DFT results

HoWO4Br in #2 was studied in r2SCAN meta-GGA, where its V/N equals 17.7 Å3/atom. Within r2SCAN meta-GGA, V6CoGe in #200 is found to have a mean V Bader volume of 11.4 Å³, a mean Co Bader volume of 16.0 Å³ and a mean Ge Bader volume of 18.0 Å³. Within HSE06 hybrid DFT, La2AgO4 in I4/mmm is found to have a calculated band gap of 0.00 eV. K3Sc2InO6 in #12 was studied in r2SCAN meta-GGA, where its convex hull distance ΔE_hull equals 20 meV atom⁻¹, its cohesive energy of the solid equals 5.11 eV per atom and its mass per unit volume equals 4.15 g/cm3. BaMn2(PO4)2 in #5 was studied in r²SCAN+U, where its electron effective mass along a equals 0.54 m_0, its b-axis electron effective mass equals 0.56 m_0 and its electron effective mass me* along the c direction equals 0.79 m_0. A substitutional Au impurity paired with an interstitial vanadium atom in Si was studied in HSE06 hybrid DFT, where its total magnetization for charge state q = +2 equals 2 μB, its total magnetization for charge state q = +1 equals 1 μB, its total magnetization for charge state q = 0 equals 2 μB and its total magnetization for charge state q = -1 equals 3 μB. Within r2SCAN meta-GGA, CaMn2P2 in P-3m1 is found to have a convex hull distance ΔE_hull of 0.0 meV atom⁻¹, a cohesive energy of the solid of 4.05 eV per atom and a mass per unit volume of 3.62 g/cm3. Ca2Ir2GaGe3 in #8 was studied in r2SCAN meta-GGA, where its hyperbolic window width equals 0.00 eV and its mean interband ε″ (800–2500 nm) equals 28. Within r2SCAN meta-GGA, SrZn2GaGe in Imm2 is found to have a unit-cell parameter a of 4.216 Å, a lattice parameter b of 4.337 Å, a lattice constant c of 10.99 Å, a mass per unit volume of 5.959 g/cm3 and an average nearest-neighbor distance of 2.693 Å. Within r²SCAN+D3(BJ), Bi2S2Se in R-3m is found to have an elastic constant C13 of 19.23 GPa, an elastic constant C33 of 36.41 GPa, an elastic constant C44 of 18.24 GPa and a Hill-averaged Poisson ratio of 0.250. Within TM, CdIn2O4 in #111 is found to have a heat of formation of -1.23 eV per atom. Within PET-OMAD-S (machine-learned potential), Ta3GaC2 in P63/mmc is found to have a compression modulus of 213 GPa. Cr4Ru in #87 was studied in r2SCAN meta-GGA, where its Vzz(Cr) equals -0.74 ×10²¹ V/m², its η of the EFG at Cr equals 0.85, its Cr quadrupolar coupling constant CQ (absolute value) equals 2.67 MHz, its highest pure quadrupole resonance frequency of chromium equals 1.49 MHz, its Vzz(Ru) equals 4.04 ×10²¹ V/m² and its η of the EFG at Ru equals 0.00. 2H-AgAlO2 was studied in r2SCAN meta-GGA, where its calculated band gap equals 1.91 eV. Experimentally, AgAlO2 (Pna21) has an optical gap of 2.95 eV (at an unstated temperature, on a powder). HgMoAsPSe2 in #156 was studied in r2SCAN meta-GGA, where its high-frequency dielectric constant ε∞ (r2SCAN) equals 14.32. Na2Li2NpO4 in #12 was studied in r²SCAN shifted to the HSE06 gap, where its static index of refraction (electronic only) equals 1.76, its ε_inf equals 3.11, its n at 589 nm equals 1.80, its long-wavelength birefringence equals 0.101, its 589 nm birefringence equals 0.111 and its Abbe coefficient equals 28. Within r²SCAN+rVV10, magnesium (0001) on indium monoselenide (0001) [P63/mmc] is found to have a closest atomic contact across the interface of 2.86 Å and an interface dipole potential step ΔV of -0.419 eV. HgBeS2 in I-42d was studied in r2SCAN meta-GGA, where its mass per unit volume equals 5.92 g/cm3, its energy above the convex hull of competing phases equals 45 meV atom⁻¹ and its cohesive energy of the solid equals 3.23 eV per atom. Within SevenNet-0 (machine-learned potential), W3Al4 in #139 is found to have a min. optical phonon freq. at Γ (imag. as negative) of 52.88 1/cm. Zr3Co2Sn3 in #63 was studied in r2SCAN meta-GGA, where its V/N equals 19.3 Å3/atom. Within r²SCAN+rVV10, amorphous La61Al39 oxynitride with 5% N (remark: a learned potential made the glass; this method failed its lab check; its conductivities tend to be low) is found to have a kAF (T = 100 K) of 0.399 W/m-K, a kAF (T = 150 K) of 0.541 W/m-K, a kAF (T = 200 K) of 0.638 W/m-K, a kAF (T = 250 K) of 0.704 W/m-K, a kAF (T = 400 K) of 0.804 W/m-K and a kAF (T = 500 K) of 0.834 W/m-K. Within HSE06 hybrid DFT, a Ti2GaC(11-20) slab in #166 (4.6 Å slab) (remark: doubtful: it includes the strain energy of another functional's geometry) is found to have a γ_surf of 2.66 J m-2. Nb3IrPt2 in #123 was studied in DFT (PBEsol), where its heat of formation equals -0.64 eV per atom. Within r²SCAN+rVV10 with HSE06 band edges, Te vacancy in β-As2Te3 in R-3m (site 6c at 0 0 0.22, in the growth that favours it most) (remark: further charges may be stable) is found to have a formation energy at the VBM for charge state +2 of 0.21 eV and a formation energy at the VBM for charge state 0 of 0.80 eV.